## GeF4 in No. 217
r2SCAN+rVV10 results
enthalpy of formation: -2.55 eV per atom

## Ca2NbPt3Si4 in P-4m2
r²SCAN results
(ρλ)_max (worst transport axis): 130 ×10⁻¹⁶ Ω m²

## Na2BaV2O7 in R32
r²SCAN results
E_above_hull: 80 meV atom⁻¹
cohesive energy E_c: 5.41 eV per atom
crystallographic density D_x: 2.82 g cm⁻³

## PdPtAuZn in No. 139
LDA results
average volume per atom: 14.5 Å^3/atom

## TaZn2Ga4 in No. 139, neutral Ta vacancy defect (VTa), 28-site supercell, all Δμ = 0 relative to the elemental phases
HSE results
remark: doubtful: it includes the strain energy of another functional's geometry
ΔE_f: 0.84 eV

## LaZn4/AlGaN2(000-1) interface
r²SCAN results
specific interfacial energy: 1.09 J m⁻²

## HfZrO4 in No. 65
GW (G0W0@r2SCAN) results
calculated energy band gap: 5.84 eV

## Zr50Mo28Ni12B10 glass
r²SCAN results
remark: a learned potential made the glass
dens.: 7.488 g cm⁻³
mean coordination number ⟨r⟩: 12.117
mean bond length: 2.946 angstrom
formation energy: -0.028 eV per atom

## LuPO4 in No. 88, (001) slab, 11.0 Å thick film
r2SCAN+rVV10 results
VBM depth below vacuum: 7.62 eV

## A-phase VO2 in No. 130
r2SCAN+U and PBEsol+U results
ε(0): 14.9
experimental value: VO2 (monoclinic, P21/c): static permittivity = 30 (low-temperature insulating phase, approximate)

## BiTeBr on WSi2N4
r2SCAN+rVV10 results
E_bind: 14.0 meV/Å²
vertical distance between the layers: 3.36 angstrom
interface dipole: 0.0736 eV

## Pd5Ag2Te in No. 107
r²SCAN results
average volume per atom: 16.6 Å^3/atom

## Na3As in Pm-3m
WC results
average volume per atom: 44.2 Å^3/atom
experimental value: Na3As (P63/mmc): volume = 25.17 Å³/atom (diffraction)

## Sc4GaSiC2 in No. 187
r²SCAN results
G-modulus: 68.0 GPa
Young's modulus: 167 GPa
Poisson's ratio ν: 0.23
crystallographic density D_x: 3.72 g cm⁻³
bulk modulus −V(∂P/∂V): 101 GPa
universal elastic anisotropy (A_U): 0.15

## SrRuIrO6 in No. 149
r²SCAN results
DOS effective mass m_d* of the conduction band: 5.0 m₀
effective density of states for electrons at T = 300 K: 2.8e+20 cm⁻³
energy separation to the next conduction band of the same spin: 0.00 eV
hole effective mass m_h*: 21 m₀
valence-band density-of-states effective mass: 21 m₀
effective density of states in the valence band at 300 K: 2.4e+21 cm⁻³

## K2SrIn in No. 123
PET-OMat-S (machine-learned potential) results
remark: without LO-TO splitting
highest phonon wavenumber at q = 0 (without LO–TO splitting): 99 cm^-1

## Ca3HfZr2N6 in C2/m, La on Ca's site, site 2a at 0 0 0
r2SCAN with HSE06 band edges results
(0/+) level's depth below the conduction band minimum: 0.00 eV

## Sc3NiGa3Sn2 in No. 189
r²SCAN results
Bader volume averaged over Sc sites: 12.3 Å³
Bader volume averaged over Ni sites: 16.5 Å³
Bader volume averaged over Ga sites: 18.8 Å³
Bader volume averaged over Sn sites: 31.0 Å³

## Fe13Ge3 in No. 221, biaxially strained by +1.5% in the (001) plane, cell otherwise fixed
HSE results
calculated energy band gap: 0.00 eV

## BiInS3 in No. 11
r2SCAN+rVV10 results
elastic modulus c44: 26.6 GPa
elastic modulus c55: 14.4 GPa
elastic modulus c66: 23.9 GPa
elastic modulus c15: -10.8 GPa
elastic modulus c25: -2.4 GPa
elastic modulus c35: -12.5 GPa

## Sr2La2Cr3MoO12 in C2/m
r2SCAN+U results
E_above_hull: 6 meV atom⁻¹
crystallographic density D_x: 6.25 g cm⁻³

## Sr4CaZn in No. 123, -2.4% isotropic strain within the (001) plane
r²SCAN results
D(E) averaged from about 0.2 eV below to about 0.2 eV above E_F: 1.145 states/eV per atom
E_strained − E_unstrained: 4.675 meV atom⁻¹
average in-plane stress (tensile positive): -0.751 GPa

## BaSr14Mg in No. 38
r²SCAN results
cohesive energy E_c: 1.77 eV per atom
crystallographic density D_x: 2.64 g cm⁻³

## BaAl2 in No. 129
r²SCAN results
elastic modulus c11: 60.0 GPa
elastic modulus c12: -0.2 GPa
elastic modulus c13: 20.6 GPa
elastic modulus c33: 33.8 GPa
elastic modulus c44: 18.5 GPa
elastic modulus c66: 35.8 GPa